Simulation summary

Pb2F2ClBr [P4mm, no. 99] by r²SCAN -> softest optical mode frequency at q = 0 (negative if unstable) 39.50 1/cm
Ga7AlN8 [P3m1, no. 156] by r²SCAN -> softest optical mode frequency at q = 0 (negative if unstable) 62.71 1/cm, κ_l,avg (300 K) 152.8 W m⁻¹ K⁻¹, κ_L (⊥ c, 300 K) 177.7 W m⁻¹ K⁻¹, κ_ph ∥ c at 300 K 103.1 W m⁻¹ K⁻¹, mean phonon thermal conductivity κ_ph at 300 K, excluding phonon-isotope scattering 176.6 W m⁻¹ K⁻¹
Li2HgSnSeTe3 [Cm, no. 8], +2.4% [010] uniaxial strain, lateral dimensions fixed by HSE06 -> softest optical mode frequency at q = 0 (negative if unstable) 36.43 1/cm
NbRhCoGa [F-43m] by PBEsol -> softest optical mode frequency at q = 0 (negative if unstable) 165.2 1/cm
orthorhombic HgO by PET-OMAD-S+D3(BJ) (machine-learned potential) -> softest optical mode frequency at q = 0 (negative if unstable) 40.07 1/cm
CdHg5Te6 [P3m1, no. 156] by PBEsol -> softest optical mode frequency at q = 0 (negative if unstable) 14.89 1/cm
W2Ru3Al [P4/mmm, no. 123] by HSE06 -> softest optical mode frequency at q = 0 (negative if unstable) 88.24 1/cm
PtTe2 [P-3m1] by HSEsol -> softest optical mode frequency at q = 0 (negative if unstable) 116.9 1/cm
MoAlO4 [Cmmm] by HSE06 -> softest optical mode frequency at q = 0 (negative if unstable) 158.9 1/cm
YCuPdIn [F-43m, no. 216], fixed YPtPdIn cell by HSE06 -> softest optical mode frequency at q = 0 (negative if unstable) 65.64 1/cm
CsHSe [P2_1/m, no. 11] by PBEsol -> softest optical mode frequency at q = 0 (negative if unstable) 14.20 1/cm, average ε_∞ 3.199, static refractive index n(0) averaged over directions 1.788
SrAuGa2Sn [Imm2, no. 44] by SevenNet-l3i5 (machine-learned potential) -> softest optical mode frequency at q = 0 (negative if unstable) 35.99 1/cm
CuHgInTe3 [Cm] by LDA -> softest optical mode frequency at q = 0 (negative if unstable) 30.69 1/cm
MgPd5 [Cmmm, no. 65], 4.5 GPa by HISS -> softest optical mode frequency at q = 0 (negative if unstable) 118.1 1/cm
ZrRhPdAg [Pmmm, no. 47] by PBEsol -> softest optical mode frequency at q = 0 (negative if unstable) 130.3 1/cm
Si5Ge3Sn2 [R3m, no. 160], 4 GPa by PBEsol -> softest optical mode frequency at q = 0 (negative if unstable) 34.87 1/cm
Li2AlRhO4 [P2/m, no. 10] by r²SCAN -> softest optical mode frequency at q = 0 (negative if unstable) 165.1 1/cm
VRh [P2/m, no. 10], +1% biaxial strain parallel to (001) by HSE06 -> softest optical mode frequency at q = 0 (negative if unstable) 121.7 1/cm
chalcopyrite ZnSnP2 [I-42d, no. 122], -3% [110] uniaxial strain by r²SCAN -> softest optical mode frequency at q = 0 (negative if unstable) 84.71 1/cm, κ_l,avg (300 K) 39.91 W m⁻¹ K⁻¹, κ_L (⊥ c, 300 K) 38.96 W m⁻¹ K⁻¹, κ_ph ∥ c at 300 K 41.81 W m⁻¹ K⁻¹, mean phonon thermal conductivity κ_ph at 300 K, excluding phonon-isotope scattering 46.15 W m⁻¹ K⁻¹; vs experimental value: unstrained ZnSnP2 (I-42d): thermal conductivity = 4.2 W/(m K) (polycrystal, 300 K, flash thermal diffusivity)
chalcopyrite CuBS2 by r2SCAN+D3(BJ)-ATM -> softest optical mode frequency at q = 0 (negative if unstable) 104.5 1/cm, average ε_∞ 7.806, static refractive index n(0) averaged over directions 2.794
K3LuBr6 [C2/m, no. 12] by MACE-MPA-0+D3(BJ) (machine-learned potential) -> softest optical mode frequency at q = 0 (negative if unstable) 15.59 1/cm
YCuZnAl [R3m, no. 160] by PBEsol -> softest optical mode frequency at q = 0 (negative if unstable) 124.4 1/cm, phonon-induced electrical resistivity parallel to the basal plane at 300 K 22.30 μΩ·cm, phonon-limited resistivity along the c axis at 300 K 43.34 μΩ·cm, electron-phonon coupling constant λ 0.524, electronic mean free path at T = 300 K 5.477 nm
BaSr5Si2O10 [Fmm2, no. 42] by r²SCAN -> softest optical mode frequency at q = 0 (negative if unstable) 38.85 1/cm, average ε_∞ 3.303, static refractive index n(0) averaged over directions 1.817
TiMo2Al2 [P4/mbm, no. 127] by PET-OMat-S (machine-learned potential) -> softest optical mode frequency at q = 0 (negative if unstable) 90.27 1/cm